## K7Gd4Cu4Mo8O40 [P1]
r2SCAN results
average volume per atom: 15.6 Å^3/atom

## γ-TiCu [P4/nmm], at 1.5 GPa
MACE-MPA-0 (machine-learned potential) results
average volume per atom: 14.3 Å^3/atom
observed: TiCu (P4/nmm) at ambient pressure: volume 14.22 Å³/atom (diffraction)

## Li2HgOBr2 [Cmc21]
r2SCAN, of the electrons alone, at long wavelengths results
birefringence magnitude: 0.174
optical refractive index: 1.874

## BeAlB [F-43m]
r2SCAN results
mass per unit volume: 2.56 g cm⁻³
formation energy with respect to competing phases: -31 meV atom⁻¹
energy of cohesion: 4.61 eV/atom
electronic density of states at the Fermi level N(E_F): 0.01 per eV per atom

## LuScSi2O7 [C2]
PBEsol results
harmonic average of the effective mass of holes over crystal directions: 3.099 m_0

## Ba2CaGa [Cmmm]
r2SCAN results
net magnetization: 0.11 μB/atom

## SrGaSnH [P3m1], ε_biax = -0.8% in the (0001) plane
PBEsol results
minimum optical phonon frequency ω_min at the Γ point (imaginary modes negative): 108.7 cm^-1

## CsMnCl3 [P63/mmc]
r2SCAN+rVV10 results
mass per unit volume: 3.56 g cm⁻³
formation energy with respect to competing phases: -26 meV atom⁻¹
energy of cohesion: 3.66 eV/atom
observed: CsMnCl3 (CsMnCl3 I (rhombohedral, 9-layer), R-3m): density 3.48 g/cm³ (immersion)

## Rb2CuMnCl6 [P4/mbm]
r2SCAN+rVV10 results
remark: the magnetic order is undecided
highest magnetic moment on any atom: 4.24 Bohr magnetons
μ_0M_s: 0.19 T
absolute value of the spin polarization at E_F: 100 %
energetic preference for ferromagnetism over the lowest-lying alternative ordering: 2.9 meV per magnetic atom

## CoPtS2Br2 [R-3m]
r2SCAN+rVV10 results
remark: the magnetic order is undecided
highest magnetic moment on any atom: 2.56 Bohr magnetons
μ_0M_s: 0.27 T
energetic preference for ferromagnetism over the lowest-lying alternative ordering: 0.0 meV per magnetic atom

## Fe2CrBr6 [Pnnm]
r2SCAN+U+rVV10 results
maximum altermagnetic splitting ΔE_max: 0.31 eV
average altermagnetic spin splitting: 0.086 eV
energy gain of the most stable altermagnetic configuration over the lowest non-altermagnetic one: 7.1 meV per magnetic atom

## Cu3Au-type ZrIr3
PET-OMAD-S (machine-learned potential) results
polycrystalline P-wave velocity: 5.036 km s⁻¹
transverse wave speed c_T in a polycrystalline solid: 2.869 km s⁻¹
Debye characteristic temperature from elastic data: 383.3 K